When trigonal ordered PdSe<sub>1.5</sub>S<sub>0.5</sub> (P-3m1, #164) is calculated with vdW-DF3-opt1 (remark: doubtful: it includes the strain energy of another functional's geometry), the formation energy referenced to the P-3m1 phases of PdSe<sub>2</sub> and PdS<sub>2</sub> is 2.205 meV per atom.
When CeI2Br6 (C2/c) is calculated with r2SCAN+rVV10, the energy separation between the two highest valence bands is 0.09 eV.
We ran r²SCAN on amorphous Si–Ta–Al–O–N (26.9 at.% Si, 6.9 at.% Ta, 2.5 at.% Al, 41.4 at.% O and 22.3 at.% N) (remark: a learned potential made the glass) and found that its formation energy is -2.166 eV per atom.
When p-type carriers in tetragonal LaAuO (P4/nmm, #129) is calculated with r2SCAN with spin–orbit coupling (remark: The undoped crystal's own electrons and holes change the coefficient by 10 μV/K or more up to 10¹⁹ per cm³ at 600 K and up to 10²⁰ at 900 K, and the second set's often at heavier doping and lower temperature too. Those values, of which some even have their sign reversed, hang on the gap, and on giving electrons and holes the same relaxation time. r2SCAN usually makes a gap too narrow. HSE06 gives these bands a gap of 0.34 eV), the maximum PF/τ at room temperature is 13 ×10¹⁰ W/(m K² s), the maximum PF/τ at 600 K is 41 ×10¹⁰ W/(m K² s) and the maximum PF/τ at 900 K is 71 ×10¹⁰ W/(m K² s).
We ran r²SCAN on triclinic NiCoSe<sub>6</sub> (P-1, #2) and found that its Co–Se nearest-neighbor distance is 2.33 angstrom, its Se–Se nearest-neighbor distance is 2.37 angstrom and its Ni–Se nearest-neighbor distance is 2.39 angstrom.
When monoclinic Mg<sub>2</sub>Ni<sub>2</sub>Ga<sub>3</sub> (C2/m, #12) is calculated with r²SCAN, the ω<sub>p</sub> is 5.29 eV, the r.m.s. Fermi speed is 7.57 ×10⁵ m/s, the ρλ is 14.3 ×10⁻¹⁶ Ω m², the lowest plasma frequency ω<sub>p</sub> is 4.03 eV, the highest plasma frequency ω<sub>p</sub> in any direction is 6.48 eV and the resistivity × MFP along the best axis is 10.2 ×10⁻¹⁶ Ω m².
We ran r²SCAN on hexagonal YIr<sub>6</sub>Si<sub>4</sub> (P-6m2, #187) and found that its elastic stiffness C11 is 423 GPa, its elastic stiffness C12 is 171 GPa, its elastic stiffness C13 is 189 GPa, its elastic stiffness C33 is 395 GPa and its elastic stiffness C44 is 113 GPa.
We ran HSE on B2 PdCu (Pm-3m, #221) (remark: doubtful: it includes the strain energy of another functional's geometry) and found that its ΔH<sub>f</sub> is -0.21 eV per atom. Experimentally, PdCu (Pm-3m) has a formation enthalpy of -0.131 eV/atom.